Calculated properties

We ran r²SCAN+U+rVV10 on cesium vanadium molybdenum chloride (CsVMoCl6) [No. 156] and found that its calculated lowest direct bandgap is 2.68 eV.
When cesium mercury tantalum telluride (CsHgTaTe4) [No. 82] is calculated with HSE06 hybrid DFT, the calculated lowest direct bandgap is 2.25 eV.
When silver chromium fluoride (AgCrF6) [No. 148] is calculated with r²SCAN+U, the calculated lowest direct bandgap is 0.08 eV.
When MgGa2Se4 [I-4] is calculated with HSE06 hybrid DFT, the calculated lowest direct bandgap is 2.98 eV. When MgGa2Se4 (I-4) is measured, the band gap is 2.96 eV (defect chalcopyrite-like, tetragonal, powder, 300 K, UV-Vis-NIR diffuse reflectance).
When BaCoMnOSe2 [No. 11] is calculated with HSE06 hybrid DFT, the calculated lowest direct bandgap is 3.34 eV.
When strontium magnesium telluride (SrMgTe2) [No. 14] is calculated with HSE06 hybrid DFT, the calculated lowest direct bandgap is 2.71 eV.
When TcCl3 (technetium(III) chloride) [No. 166] is calculated with r²SCAN+rVV10, the calculated lowest direct bandgap is 1.00 eV.
When CaMg2FeH8 [P-3m1] is calculated with HSE06 hybrid DFT, the calculated lowest direct bandgap is 4.19 eV.
We ran HSE06 hybrid DFT on rubidium potassium palladium oxide (RbKPdO2) [No. 44] and found that its calculated lowest direct bandgap is 3.42 eV.
We ran HSE06 hybrid DFT on lithium zinc oxide (Li6Zn2O5) [No. 12] and found that its calculated lowest direct bandgap is 4.46 eV.
We ran HSE06 hybrid DFT on lithium copper oxide (LiCuO) [No. 139] and found that its calculated lowest direct bandgap is 2.99 eV.
We ran r2SCAN meta-GGA on Li3TiSbO6 [C2] and found that its calculated lowest direct bandgap is 3.54 eV.